Simulation summary

zinc silicon nitride (ZnSiN2) [I-42d], (001) in-plane biaxial strain of +1%, no out-of-plane cell relaxation by DFT-HSE06 → calculated band-gap energy 4.6 eV
CsRb2NbSe3Te [Cm], +3% uniaxial strain along [010] by PET-OMat-S (machine-learned potential) → minimum optical phonon frequency ω_min at the Γ point (imaginary modes negative) 32.41 cm-1
Hf2NbB6 [P6/mmm] by DFT-r2SCAN → Fermi-level DOS projected onto Hf 5d orbitals (per eV per Hf atom) 0.33, Fermi-level DOS projected onto Nb 4d orbitals (per eV per Nb atom) 0.67, Fermi-level DOS projected onto B 2p orbitals (per eV per B atom) 0.076
MgS [R3m], holes by r2SCAN + spin-orbit coupling → Seebeck coefficient S at T = 900 K and doping concentration 1e+18 cm⁻³ 838 μV/K, Seebeck coefficient S at T = 900 K and doping concentration 1e+19 cm⁻³ 640 μV/K, Seebeck coefficient S at T = 900 K and doping concentration 1e+20 cm⁻³ 442 μV/K, Seebeck coefficient S at T = 900 K and doping concentration 1e+21 cm⁻³ 253 μV/K
Zr3Co [Cmcm] by DFT-HSE06 → V/N 20 Å³ per atom [experiment: volume 19.83 Å³/atom (diffraction)]
LiNp2VO8 [Cmmm] by DFT-r2SCAN → calculated Eg^SOC 0.00 eV
Sr2PtCu [P21/m] by DFT-r2SCAN → Fermi-level DOS projected onto Sr 4d orbitals (per eV per Sr atom) 0.33, Fermi-level DOS projected onto Pt 5d orbitals (per eV per Pt atom) 0.12, Fermi-level DOS projected onto Cu 3d orbitals (per eV per Cu atom) 0.050
ordered Mg0.5Zn0.5S [R3m] by DFT-r2SCAN → n-type DOS effective mass 0.23 m_0, effective conduction band density of states (300 K) 2.8e+18 cm⁻³, spacing of the two lowest CBs 1.95 eV, hole effective mass 1.0 m_0, valence-band density-of-states effective mass 2.5 m_0, effective density of states for holes at room temperature 9.9e+19 cm⁻³
Ag5Co2F12 [C2/m] by DFT-HSE06 → largest magnitude of the magnetisation integrated over one Co-centred atomic sphere 3.12 μB, largest magnitude of the magnetisation integrated over one Ag-centred atomic sphere 0.58 μB, largest magnitude of the magnetisation integrated over one F-centred atomic sphere 0.16 μB
amorphous germanium-selenium (21 at.% Ge and 79 at.% Se) by r2SCAN with HSE06's shift (remark: a learned potential made the glass) → refractive index n at λ = 1550 nm 2.452
Ca2CuSi3 [Fmmm] by DFT-r2SCAN → bulk modulus 73 GPa
Ti8AgZn3 [P4/mmm] by DFT-r2SCAN → elastic shear modulus 57.1 GPa, modulus of elasticity in tension 148 GPa, Poisson's ratio 0.30, mass density 5.82 g cm⁻³, bulk modulus B 122 GPa, universal anisotropy index A^U 3.4